compound, space group, case, observed, method, remark, result
La4SnSbSe2, P2/m, -, -, DFT (r2SCAN), -, lattice constant a 7.743 Å; lattice constant b 4.518 Å; lattice constant c 7.825 Å
Ca2Co3Au, R-3m, -, -, DFT (r2SCAN), -, lattice constant a 5.053 Å; lattice constant c 13.93 Å; density 7.339 g/cm³; mean distance to the nearest neighbour 2.717 Å; shortest distance from Co to its first shell of neighbours 2.527 Å; longest distance from Co to its first shell of neighbours 3.319 Å
bcc SF6, Im-3m, at 4 GPa, "SF6 (Im-3m) at ambient pressure: a = 5.89 Å (190 K, neutron powder diffraction); SF6 (phase not stated) at ambient pressure: density 2.863 g/cm³ (77.95 K)", HSE06+D3, "doubtful: the pseudopotential, basis or grid may have caused an error", lattice constant a 5.455 Å; density 2.987 g/cm³
Ba2InSbSe5, Cmc21, -, "a = 4.305, b = 18.968, c = 13.034 Å (153 K, X-ray diffraction, on the paper's own axes)", revPBE, -, lattice constant a 4.375 Å; lattice constant b 19.586 Å; lattice constant c 13.499 Å
V2MoSi, Ama2, -, -, DFT (r2SCAN), -, lattice constant a 4.725 Å; lattice constant b 6.720 Å; lattice constant c 6.726 Å
TiMn2, Fd-3m, parallel magnetic moments, -, DFT (PBEsol), -, lattice constant a 6.644 Å; density 7.147 g/cm³; mean distance to the nearest neighbour 2.484 Å
AgGaSnS4, I-4, -, -, DFT (r2SCAN), -, lattice constant a 5.775 Å; lattice constant c 10.19 Å; density 4.148 g/cm³; mean distance to the nearest neighbour 2.343 Å
Sc2Co, I4/mcm, -, "a = 6.374, c = 5.616 Å (CuAl2 type)", optB88-vdW, -, lattice constant a 6.241 Å; lattice constant c 5.622 Å
CdZnSe2, Pmn21, -, -, hybrid DFT (HSE06), -, lattice constant a 4.166 Å; lattice constant b 7.306 Å; lattice constant c 6.812 Å; density 5.377 g/cm³; mean distance to the nearest neighbour 2.513 Å; shortest distance between two atoms 2.462 Å
GaAl5As6, Pmm2, at 2 GPa, -, DFT (PBEsol), -, lattice constant a 3.984 Å; lattice constant b 11.95 Å; lattice constant c 5.618 Å; density 4.060 g/cm³; mean distance to the nearest neighbour 2.437 Å; shortest distance from Al to its first shell of neighbours 2.436 Å
hexagonal chromium monohydride, P63/mmc, -, a = 2.727 Å (hcp), BEEF-vdW, -, lattice constant a 2.676 Å; lattice constant c 4.353 Å
cubic BaFeO3, Pm-3m, -, "a = 3.97 Å (cubic perovskite, powder); BaFeO3 (perovskite type): density 6.303 g/cm³ (X-ray cell volume)", DFT (r2SCAN), -, lattice constant a 3.941 Å; density 6.542 g/cm³; mean distance to the nearest neighbour 2.134 Å; shortest distance from O to its first shell of neighbours 1.971 Å; longest distance from O to its first shell of neighbours 1.971 Å
YRuCu, Imma, -, -, DFT (r2SCAN), -, lattice constant a 5.082 Å; lattice constant b 5.151 Å; lattice constant c 7.778 Å; density 8.270 g/cm³; mean distance to the nearest neighbour 2.711 Å; shortest distance from Ru to its first shell of neighbours 2.576 Å
Ag2Al2Se2TeS, P1, at p = 6 GPa, -, DFT (r2SCAN), -, lattice constant a 5.743 Å; lattice constant b 6.062 Å; lattice constant c 6.636 Å; density 5.377 g/cm³; mean distance to the nearest neighbour 2.364 Å; shortest distance from S to its first shell of neighbours 2.232 Å
Ti2SnPtSe8, P2/m, -, -, r2SCAN+D3(BJ), -, lattice constant a 6.376 Å; lattice constant b 3.667 Å; lattice constant c 11.82 Å; density 6.256 g/cm³; mean distance to the nearest neighbour 2.563 Å; β of the conventional cell 90.90 °
Ba2Pd4Sn3Bi, P-4m2, "Mg-on-Sn substitution (Mg(Sn)) (4-fold site), substituted fraction x = 1/9", -, DFT (PBEsol), -, lattice constant a 4.754 Å; lattice constant c 10.71 Å; mean distance from the doped site to its 4 nearest neighbours 2.822 Å; change in volume per atom -0.356 %